At the r2SCAN level, scandium magnesium zirconium nitride (Sc$_{2}$MgZrN) in No. 123 shows a real part ε$_{1}$ of the complex permittivity for 633 nm light of 2.1 and an ε″(633 nm) of 15.
At the r2SCAN+U level, the (001) surface of lanthanum samarium iron oxide (LaSm$_{3}$Fe$_{4}$O$_{12}$) in No. 6 shows a specific surface energy of 1.30 J m-2.
At the r2SCAN level, Sc3GaN in Pm-3m shows a phonon cutoff frequency of 539 cm^-1, a mean phonon frequency of 261 cm^-1, a Debye temperature from the first moment of the phonon density of states of 501 K, a largest phonon band gap of 100 cm^-1, a zero-point vibrational energy of 48.6 meV per atom and an isochoric specific heat capacity (298 K) of 0.490 J/(g K).
According to r2SCAN, Eu$_{2}$Te$_{4}$O$_{11}$ in No. 15 has an E$_{form}$ of -1.78 eV atom⁻¹.
At the r2SCAN+U level, Eu$_{2}$GeI$_{6}$ in No. 162 shows an average on-site plus induced spin moment μ$_{s}$ per Eu of 6.96 Bohr magnetons.
At the r2SCAN+rVV10 level, sodium lithium indium iodide (Na$_{2}$LiInI$_{6}$) in No. 146 shows a distance to the convex hull of 19 meV per atom, a cohesive energy of the solid of 2.61 eV atom⁻¹, a mass per unit volume of 4.34 g/cm^3 and an energy of formation including the spin-orbit interaction of -1.077 eV atom⁻¹.
At the r2SCAN level, Co$_{71}$B$_{23}$Ta$_{6}$ metallic glass (remark: a learned potential made the glass) shows a mass density ρ$_{m}$ of 9.231 g/cm^3 and an E$_{form}$ of -0.018 eV atom⁻¹.
According to LDA, Cd$_{2}$SnSSe$_{2}$ in No. 164 has a density of states N(E) averaged over approximately E$_{F}$ ± 0.2 eV of 0.118 states/eV per atom.
At the r2SCAN+SOC level, Ca$_{5}$P$_{3}$F in No. 193 shows an intrinsic carrier concentration at 600 K of 3.9e+15 cm^-3 and an intrinsic carrier concentration at 900 K of 1.9e+17 cm^-3.
According to r2SCAN+rVV10, PdC$_{10}$N$_{2}$H$_{10}$I$_{2}$ in No. 12 has an electron effective mass along [101] of 0.32 m0, an electron effective mass along [010] of 37 m0 and an electron effective mass m$_{e}$* at 18° to [10−1] of 43 m0.
At the r2SCAN level, PdGa intermetallic in No. 198 shows an electron–phonon coupling constant times mean square phonon energy in r2SCAN of 73 meV² and a logarithmic average phonon frequency ω$_{log}$ in r2SCAN of 14.2 meV.
At the r2SCAN+U, at 300 K with vibrations level, calcium tungstate in No. 88 shows a mean atomic volume at T = 300 K including lattice vibrations from r2SCAN with a Hubbard U correction of 13.18 Å³ per atom. Experimentally, CaWO4 (I41/a) has a volume of 13.04 Å³/atom (298 K, diffraction).
According to r2SCAN, gallium in No. 94 (nonmagnetic calculation) has a mass per unit volume of 5.94 g/cm^3, a cohesive energy of the solid of 2.83 eV atom⁻¹ and a DOS at the Fermi level of 0.158 per eV per atom. In experiments on Ga (Cmce), the density is 5.94 g/cm³ and the cohesive energy is 277 kJ/mol (atomisation enthalpy).
At the PBE+D3 level, vanadium aluminum carbide MAX phase in No. 194 shows a second-order elastic constant C$_{33}$ of 352 GPa, a second-order elastic constant C$_{44}$ of 166 GPa and a second-order elastic constant C$_{66}$ of 139 GPa.
At the r2SCAN+rVV10 level, C12H14CdN4O6 in P-1 shows a cadmium 4d occupation number per atom of 10, an occupied Cd 4d band center relative to the valence band maximum of -5.87 eV, a carbon 2p occupation number per atom of 2.6, an occupied C 2p band center relative to the valence band maximum of -5.08 eV, an oxygen 2p occupation number per atom of 4.9 and an occupied O 2p band center relative to the valence band maximum of -2.94 eV.
At the SevenNet-l3i5 (machine-learned potential) level, strontium lanthanum niobium oxide (Sr$_{2}$LaNbO$_{6}$) in No. 87 shows a V/N of 15.6 Å³ per atom.